Simulation summary

Fe₃Mg₂Ge (R3̄m, #166) / PBE / average volume per atom: 14 Å^3/atom
CoAsO₄ (P312, #149) / r2SCAN+U / average volume per atom: 10 Å^3/atom
Al₄ZnMgO₈ (F4̄3m, #216) / MACE-MPA-0 (machine-learned potential) / average volume per atom: 10 Å^3/atom
Al₂RhRu (P4/mmm, #123), 1/1 superlattice / PBE / average volume per atom: 14 Å^3/atom
alpha-zirconium, at 4 GPa / PET-OMAD-S (machine-learned potential) / average volume per atom: 22 Å^3/atom; vs experiment: Zr (P63/mmc) at ambient pressure: volume 23.28 Å³/atom (diffraction)
PbLa2CuO6 (P21/c) / r²SCAN / average volume per atom: 14 Å^3/atom
lithium yttrium bromide (C2, #5) / r2SCAN+rVV10 / average volume per atom: 26 Å^3/atom
Pd₂Ta (Immm, #71) / PBEsol / average volume per atom: 15 Å^3/atom; vs experiment: volume 15.36 Å³/atom (diffraction)
copper indium telluride (I4̄2d, #122), at 3 GPa / PBEsol / average volume per atom: 28 Å^3/atom; vs experiment: CuInTe2 (I-42d) at ambient pressure: volume 29.33 Å³/atom (diffraction)
In2AlSb3 (I-4m2) / PET-OMAD-S (machine-learned potential) / average volume per atom: 33 Å^3/atom
ordered Mg₀.₅Zn₀.₅O (R3m, #160), +1.5% (0001) biaxial strain / PBEsol / average volume per atom: 12 Å^3/atom
diamond cubic Si (Fd-3m) / PBE / average volume per atom: 20 Å^3/atom; vs experiment: volume 20.02 Å³/atom (298 K, diffraction)